CdSiN2 (space group Pna2_1, #33)
functional: DFT-r2SCAN
magnetic moment: 0.00 μB/atom

Be12Cr (space group I4/mmm, #139)
functional: DFT-PBEsol
density of states within about 0.4 eV of the Fermi level: 0.216 states/eV per atom
spin polarisation near the Fermi level: -2.51 %
largest spin moment on one atom: 1.581 μB

c-BN, +0.5% biaxial strain in the (111) plane
functional: non-SCC DFTB (tight binding)
electron effective mass: 0.53 m_e

GaP
functional: PET-OMAD-S (machine-learned potential)
volume: 20.1 Å³/atom
observed: volume = 20.24 Å³/atom (diffraction)

A15 Ta3Sb
functional: DFT-PBEsol
lowest optical phonon at the zone centre (negative if imaginary): 89.27 cm⁻¹
electron-phonon coupling constant λ: 0.326
electrons' mean free path at 300 K: 6.354 nm

GaN, -1% biaxial strain in the (0001) plane
functional: Tersoff (force field)
energy relative to the unstrained cell: 3.042 meV/atom
mean in-plane stress, positive in tension: -4.333 GPa

Nb3Ir (space group Pm-3n, #223)
functional: CHGNet 0.3.0 (machine-learned potential)
lowest optical phonon at the zone centre (negative if imaginary): 62.75 cm⁻¹

MgRuB (space group Fddd, #70)
functional: r2SCAN, quasi-harmonic to first order
mean linear thermal expansion at 300 K by r2SCAN: 6.8 10⁻⁶/K
mean linear thermal expansion from 300 to 1000 K by r2SCAN: 8.1 10⁻⁶/K
mean Grüneisen parameter at 300 K by r2SCAN: 1.30
thermal pressure coefficient at 300 K by r2SCAN: 3.35 MPa/K

GaSb–AlSb alloy (40% AlSb) doped with Zn to 10^18 cm⁻³, grown at 520 °C, anion share 0.5 and a hydrogen partial pressure of 10^−3 bar, with a post-growth anneal at 350 °C
functional: HSE (33% exact exchange) defect energies in mass action
remark: an upper limit
log10 of the compensating charge per cm³: 12

RbKAsP2 (space group Fmmm, #69)
functional: r2SCAN+rVV10
formation energy: -0.54 eV/atom

TaW2CN2 (space group P3m1, #156)
functional: MACE-MPA-0 (machine-learned potential)
volume: 10.4 Å³/atom

NaZnP (space group P4/nmm)
functional: DFT-PBEsol
density: 3.605 g/cm³
mean distance to the nearest neighbour: 2.637 Å
lattice constant a: 4.005 Å
lattice constant c: 6.853 Å
mean distance from the P site to its 4 nearest neighbours: 2.474 Å
observed: a = 4.066 Å

ScSI (space group P6_3mc, #186)
functional: DFT-PBE
magnetic moment: 0.00 μB/atom

LuPt (space group Pm-3m, #221)
functional: DFT-r2SCAN
volume: 19.7 Å³/atom

CuAu-ordered GaAlAs2
functional: HSE06@PBE
theoretical smallest direct gap: 1.827 eV

Ga3NP2 (space group P3m1, #156)
functional: PET-OMAD-S (machine-learned potential)
remark: without LO-TO splitting
highest zone-center phonon: 557 cm-1

cubic Laves phase ZrW2
functional: DFT-r2SCAN
formation energy: -0.14 eV/atom

CdAlSiAs3 (space group C222_1, #20)
functional: r2SCAN+rVV10
volume: 23.3 Å³/atom

beta-ZrNCl, at 1.5 GPa
functional: optB88-vdW
theoretical band gap: 1.70 eV
observed: ZrNCl (R-3m) at ambient pressure: band gap = 2.5 eV

wurtzite BeO (space group P63mc), at 12 GPa
functional: TASK
electron effective mass: 0.60 m_e

Rb7NaBaCu (space group P-3m1, #164)
functional: DFT-r2SCAN
density: 1.87 g/cm³
energy above competing phases: 38 meV/atom
cohesive energy: 1.19 eV/atom
states at Fermi level: 0.76 per eV per atom

CoNbO4 (space group C2/m, #12)
functional: r2SCAN, on the structure from r2SCAN+U, of the electrons alone, at long wavelengths
refractive index in r2SCAN: 2.637
birefringence in r2SCAN: 0.539

AlAsO3 (space group R-3, #148)
functional: r2SCAN+rVV10
theoretical band gap: 4.22 eV

MnF2 (space group Fd-3m, #227)
functional: r2SCAN+U
volume: 32.5 Å³/atom
observed: MnF2 (P42/mnm): volume = 13.10 Å³/atom (diffraction)